Simulation summary

| formula | space group | case | theory | result | experimental value |
|---|---|---|---|---|---|
| Ti$_3$SbO$_2$ | P$\bar{3}$m1 | external pressure of 9 GPa | SOGGA11 | mean density of states in a window of roughly ±0.2 eV centred on E$_F$ 0.859 states/eV per atom | - |
| TiCuAl intermetallic | P4/nmm | - | WC | mean density of states in a window of roughly ±0.2 eV centred on E$_F$ 0.627 states/eV per atom | - |
| Mo | - | under biaxial strain of +0.8% in the (110) plane | r2SCAN+D3(BJ) | mean density of states in a window of roughly ±0.2 eV centred on E$_F$ 0.569 states/eV per atom; avg. Fermi velocity v$_F$ 8.275 10⁵ m/s; Drude plasma energy ħω_p averaged over directions 8.716 eV; product of resistivity and electron mean free path, averaged over directions 6.182 10⁻¹⁶ Ω m²; E$_{strained}$ − E$_{unstrained}$ 2.889 meV/atom; average in-plane stress (tensile positive) 3.682 GPa | Mo (Im-3m): product of resistivity and mean free path = 6.2 10⁻¹⁶ Ω m² (film, 295 K, by Fuchs' model, Fuchs-Sondheimer fit of resistivity against thickness); unstrained Mo (Im-3m): plasma energy = 5.78 eV (from infrared Drude fit, optical) |
| MgTi2C | R-3m | +1.8% shear strain between [11-20] and [0001] | PBEsol | mean density of states in a window of roughly ±0.2 eV centred on E$_F$ 0.525 states/eV per atom; avg. Fermi velocity v$_F$ 2.628 10⁵ m/s; E$_{strained}$ − E$_{unstrained}$ 0.167 meV/atom; shear stress 0.289 GPa | - |
| PdNi2Sn4 | R-3m | at 16 GPa | r²SCAN | mean density of states in a window of roughly ±0.2 eV centred on E$_F$ 0.286 states/eV per atom | - |
| UBiTe | P4/nmm | +1% biaxial strain in the (001) plane | PBEsol+SOC | mean density of states in a window of roughly ±0.2 eV centred on E$_F$ 1.814 states/eV per atom; maximum atom-resolved spin moment 2.093 μ_B; max. abs. orbital moment on a single atom 3.262 μ_B | - |
| vanadium rhodium carbide V$_2$RhC | R$\bar{3}$m | - | LDA | mean density of states in a window of roughly ±0.2 eV centred on E$_F$ 0.804 states/eV per atom; avg. Fermi velocity v$_F$ 3.304 10⁵ m/s | - |
| palladium germanide Pd$_3$Ge$_4$ | R$\bar{3}$m | (11$\bar{2}$0) slab, 5.9 Å thick film | LDA | mean density of states in a window of roughly ±0.2 eV centred on E$_F$ 0.433 states/eV per atom | - |
| Hf$_2$AuCu intermetallic | P4/mmm | - | r²SCAN | mean density of states in a window of roughly ±0.2 eV centred on E$_F$ 1.022 states/eV per atom; avg. Fermi velocity v$_F$ 2.932 10⁵ m/s; Drude plasma energy ħω_p averaged over directions 4.176 eV; ω$_p$ (basal plane) 4.152 eV; unscreened plasma frequency along c 4.224 eV; product of resistivity and electron mean free path, averaged over directions 10.67 10⁻¹⁶ Ω m² | - |
| SrHgIn$_3$ intermetallic | I4mm | - | LDA | mean density of states in a window of roughly ±0.2 eV centred on E$_F$ 0.274 states/eV per atom | - |
| ordered PbSi$_{0.5}$Ge$_{1.5}$ | Cm | external pressure of 6 GPa | mBEEF | mean density of states in a window of roughly ±0.2 eV centred on E$_F$ 0.047 states/eV per atom | - |
| nickel silicide NiSi$_2$ | Fm$\bar{3}$m | +3.6% biaxial (111) strain at constant perpendicular cell length | LDA | mean density of states in a window of roughly ±0.2 eV centred on E$_F$ 0.322 states/eV per atom; avg. Fermi velocity v$_F$ 6.883 10⁵ m/s; Drude plasma energy ħω_p averaged over directions 5.893 eV; ω$_p$ (basal plane) 6.018 eV; unscreened plasma frequency along c 5.635 eV; product of resistivity and electron mean free path, averaged over directions 11.73 10⁻¹⁶ Ω m² | unstrained NiSi2 (Fm-3m): plasma energy = 4.6 eV (Drude fit to optical constants); unstrained NiSi2 (Fm-3m): plasma energy = 4.6 eV |
| TiTaCu | P4/nmm | at 6 GPa | r2SCAN+SOC | mean density of states in a window of roughly ±0.2 eV centred on E$_F$ 0.889 states/eV per atom | - |
| Hf$_2$Sn intermetallic | I4/mmm | (001) slab, 19.2 Å thick film | r2SCAN+rVV10 | mean density of states in a window of roughly ±0.2 eV centred on E$_F$ 0.986 states/eV per atom | - |
| CoPtNi$_2$Al$_4$ intermetallic | P4mm | - | HSE06 | mean density of states in a window of roughly ±0.2 eV centred on E$_F$ 0.283 states/eV per atom; spin polarization near the Fermi level -4.86 %; maximum atom-resolved spin moment 1.359 μ_B | - |
| Ba2TaSnO6 | P4/mmm | - | PBEsol | mean density of states in a window of roughly ±0.2 eV centred on E$_F$ 0.104 states/eV per atom; G$_H$ 79.53 GPa; VRH Young's modulus 198.3 GPa; elastic constant C$_{11}$ 299.8 GPa; elastic constant C$_{12}$ 78.80 GPa; elastic constant C$_{13}$ 60.79 GPa | - |
| Cu2Al5 | I4/mmm | - | r²SCAN | mean density of states in a window of roughly ±0.2 eV centred on E$_F$ 0.346 states/eV per atom | - |
| (10$\bar{1}$0) Y$_3$Sb$_2$S surface | P$\bar{3}$m1 | 10.8 Å thick film | HSE03 | mean density of states in a window of roughly ±0.2 eV centred on E$_F$ 0.548 states/eV per atom | - |
| MnBPb | P21/m | - | PBEsol | mean density of states in a window of roughly ±0.2 eV centred on E$_F$ 0.693 states/eV per atom; spin polarization near the Fermi level -26.92 %; maximum atom-resolved spin moment 2.175 μ_B | - |
| CaMg$_2$Co intermetallic | Cmcm | lattice parameters set to CaMg$_2$Ir values | r²SCAN | mean density of states in a window of roughly ±0.2 eV centred on E$_F$ 0.692 states/eV per atom | - |
| L21 NbRu$_2$Al | - | under biaxial strain of +0.5% in the (001) plane | PBEsol | mean density of states in a window of roughly ±0.2 eV centred on E$_F$ 0.081 states/eV per atom; E$_{strained}$ − E$_{unstrained}$ 1.033 meV/atom; average in-plane stress (tensile positive) 2.312 GPa | - |
| Ti$_4$AuZn$_3$ intermetallic | P4/mmm | - | PBEsol | mean density of states in a window of roughly ±0.2 eV centred on E$_F$ 1.165 states/eV per atom | - |
| TaAu2 | I4/mmm | - | TM | mean density of states in a window of roughly ±0.2 eV centred on E$_F$ 0.686 states/eV per atom; avg. Fermi velocity v$_F$ 3.830 10⁵ m/s | - |
| Zr$_6$CO$_2$ | - | (10$\bar{1}$0) thin film, ~15 Å thick, indexed on the ordered crystal's axes, outermost O replaced by N | HSE06 | mean density of states in a window of roughly ±0.2 eV centred on E$_F$ 0.518 states/eV per atom | - |